DFT results

compound	space group	method	result	measured
P6_3/m Nb3Te4(10-10) on P-4m2 HgCdTe2(100) [zincblende (110)]	-	r²SCAN+rVV10	d_min (film–substrate) 2.74 Å; interface dipole potential step ΔV -1.28 eV	-
Ca3TaNb3N8	R-3m	PET-MAD-S 1.6 (machine-learned potential)	K0 186 GPa	-
zinc-blende aluminum phosphide	-	r2SCAN	modulus of rigidity 52 GPa; Young modulus 130 GPa	-
yttrium sulfide	Pnma	r2SCAN	volume per atom 21.6 Å³/atom	Y2S3 (P21/m): volume = 23.57 Å³/atom (293 K, diffraction)